Calculated properties

CaCoSn3 in I4mm / r2SCAN / unscreened plasma frequency 3.51 eV / root-mean-square Fermi velocity 5.03 ×10⁵ m/s / product of resistivity and mean free path 21.0 ×10⁻¹⁶ Ω m² / smallest intraband plasma frequency 3.24 eV / ω_p,max 3.99 eV / ρ_0λ along the best axis 17.7 ×10⁻¹⁶ Ω m²
Sr3YFe2O9 in P-3m1 / r2SCAN / magnetic transition temperature (MFA) 372 K / Weiss temperature 372 K / bandwidth of spin-wave excitations 121 meV
Ni2Ir in Immm / r2SCAN / volume magnetization μ_0M 0.79 T / spin polarization of the density of states at the Fermi level -24 %
C₄H₆ClN₃Zn in P2₁/c / r2SCAN+rVV10 / elastic constant C44 21.2 GPa / elastic constant C55 11.5 GPa / elastic constant C66 8.2 GPa / elastic constant C15 3.2 GPa / elastic constant C25 -4.9 GPa / elastic constant C35 2.2 GPa
Ga1 Pd1 Ru1 Zr1 in I-4m2, neutral Ru antisite on the Ga site (Ru_Ga), supercell of 32 atoms / HISS / density of states N(E) averaged over approximately E_F ± 0.4 eV 0.278 states/eV per atom
O4 Sn1 V1 in Cmmm, evaluated at temperature T = 600 K / r2SCAN+U / a-axis lattice thermal conductivity 10 W/m·K / LTC along the b-axis 7.3 W/m·K / LTC along the c-axis 13 W/m·K
Am2 Np1 O6 in P-3m1 / r2SCAN / mean atomic volume 13.1 Å³/atom
C1 F2 Sc1 Y1 in P3m1 / r2SCAN / electron band mass 0.67 m₀
Ce4O4I3Cl in P4mm / r2SCAN+rVV10 / cohesive energy 5.96 eV/atom / crystal density 6.05 g cm⁻³
Hg1 Se2 Zn1 in I-42d, Al on the Zn site (Al_Zn) / HSE06 (remark: further charges may be stable) / trap level E_t − E_v (0/+1) 1.00 eV / trap depth E_c − E_t (0/+1) 0.00 eV
Ba2 Ca1 O3 in P-3m1 / HSE06 / electronic contribution to the dielectric constant 3.65 / index of refraction (n) 1.91 / linear birefringence 0.003 / below-bandgap Fresnel reflectance 0.098 / electronic dipole polarizability 12.5 Å³ per formula unit
Br6 Rb1 Tc1 Tl1 in C2/c / HSE06 / theoretical minimum direct energy gap 2.47 eV
BaThBr6 in Pmma, Y on Th's site / DD-RSH-CAM (remark: further charges may be stable) / trap level E_t − E_v (-1/0) 1.01 eV / trap depth E_c − E_t (-1/0) 4.06 eV
Fr1 I3 Rb2 in P-3m1 / r2SCAN+rVV10 / average Bader volume of Fr 47.3 Å^3 / average Bader volume of Rb 31.1 Å^3 / average Bader volume of I 64.3 Å^3
alpha-lithium nitridovanadate, evaluated at temperature T = 300 K / r2SCAN / frequency ω at which the normalized cumulative κ_L reaches 50% 109 1/cm / frequency ω at which the normalized cumulative κ_L reaches 90% 374 1/cm
B2 Mg1 O6 Sr2 in C2/m / an estimate of Ce³⁺'s light (PBEsol ΔSCF and a learned potential's force constants, scaled to measurement) / predicted energy of the 5d–4f luminescence of Ce³⁺ 2.85 eV
RbGa(SeO4)2 in P-3 / r2SCAN / energy above the ground-state hull 0.0 meV/atom / cohesive energy 3.85 eV/atom / crystal density 4.01 g cm⁻³
Fe6 Si5 Ti1 in Immm / r2SCAN / ε′(633 nm) 19 / imaginary part of the dielectric constant at a wavelength of 633 nm 16
Hf3 In4 Ti2 in C2/m / r2SCAN / magnetic moment per atom 0.00 μB per atom
Cs2 F12 Ra1 Zn3 in R-3m / r2SCAN / Ra 6d partial density of states at the Fermi level per eV per Ra atom 0.008 / Zn 3d partial density of states at the Fermi level per eV per Zn atom 0.38 / F 2p partial density of states at the Fermi level per eV per F atom 0.23
D022-TiGa₃ / r2SCAN (remark: metallic, and in good metals electrons carry most of the heat) / electronic thermal conductivity κ_e at 300 K estimated using the Wiedemann-Franz law 61 W/m·K / bulk modulus divided by modulus of rigidity 1.35 / P-wave velocity V_P 5.71 km s⁻¹ / shear wave velocity 3.49 km s⁻¹ / v_m 3.85 km s⁻¹ / characteristic Debye temperature Θ 461 K / minimum lattice contribution to the thermal conductivity 1.1 W/m·K
Cd3 Pb1 Te4 in P-43m / r2SCAN / K_0 36 GPa
Ba2 F6 O1 Sn1 in Cc / r2SCAN (remark: signs depend on the cell's orientation) / piezoelectric polarisation per unit strain, e11 0.13 C m⁻² / piezoelectric polarisation per unit strain, e12 0.09 C m⁻² / piezoelectric polarisation per unit strain, e13 -0.04 C m⁻² / piezoelectric polarisation per unit strain, e15 -0.11 C m⁻² / piezoelectric polarisation per unit strain, e24 -0.15 C m⁻² / piezoelectric polarisation per unit strain, e26 0.10 C m⁻²
NiUSe3 in Pnma / r2SCAN / unscreened plasma frequency 0.22 eV / root-mean-square Fermi velocity 1.04 ×10⁵ m/s / smallest intraband plasma frequency 0.21 eV / ω_p,max 0.24 eV / current spin polarisation P 47 %
1T-TiTe2 in P-3m1 / r2SCAN+rVV10 / K_0 31 GPa [measured: bulk modulus = 28.6 GPa (1T, CdI2-type trigonal, powder, high-pressure synchrotron XRD)]
Ti1 W2 in I4/mmm / r2SCAN / nearest-neighbour W–W distance 2.68 Å / Ti–W nearest-neighbor distance 2.78 Å
C3 Mo1 Ta2 V3 in P3m1 / PBEsol / K_0 252 GPa
Br1 Ga1 Hg1 Se1 in P3m1 / HSE06 / theoretical minimum direct energy gap 2.38 eV / bandgap calculated with spin–orbit coupling (SOC) 1.54 eV / theoretical E_g^dir (with SOC) 2.36 eV
rubidium aluminum sulfate in P-3 / r2SCAN / mean atomic volume 13.6 Å³/atom
F1 Mn1 Te1 in P3m1 / HSE06 (remark: not the ground state) / theoretical band-gap energy 0.00 eV
Mn2Os(CN)6 in P-31m, 189Os Mössbauer spectrum / r2SCAN / Os Mössbauer isomer shift with respect to the ¹⁸⁹Ir source -0.16 mm/s
In1 Sn2 V2 in Cmce / r2SCAN / Weiss temperature -1660 K